Calculated properties

Ca6Al2O (C2/m, No. 12) by r2SCAN -> volume 26.7 Å³/atom
PdCo2PtSn2 (P3m1) by r2SCAN -> volume 15.8 Å³/atom
HfGe (P21/m) by r2SCAN -> volume 18.1 Å³/atom
C34H16 (P21/c, No. 14), (001) biaxial strain, ε = -1.5% by r2SCAN+D3(BJ) -> volume 8.9 Å³/atom [experiment: unstrained C34H16 (P21/c): volume 9.23 Å³/atom (100 K, diffraction)]